KIO2F2 (Pca21, 24 atoms per cell, diffraction) was studied experimentally, and its unit cell volume equals 420.7 Å³.

As measured, Rh (fcc, Fm-3m, 4 atoms per cell) is found to have a unit cell volume of 55.09 Å³.

LaBiSe2O (P4/nmm, 10 atoms per cell, powder) was studied experimentally, and its unit cell volume equals 243.7 Å³.

As measured, CsNb4Br11 (Pmma, 32 atoms per cell, diffraction) is found to have a unit cell volume of 873.2 Å³.

As measured, H5C3N2 (P21/c, Z = 4, 150 K, diffraction) is found to have a unit cell volume of 313.4 Å³.

PrZn (Pm-3m, Z = 1, diffraction) was studied experimentally, and its unit cell volume equals 50.33 Å³.

As measured, BaTe (rock-salt, Fm-3m, Z = 4, 298 K) is found to have a unit cell volume of 341.5 Å³.

As measured, Au2Pb (cubic Laves, Fd-3m, Z = 8, 298 K, powder X-ray diffraction) is found to have a unit cell volume of 495.1 Å³.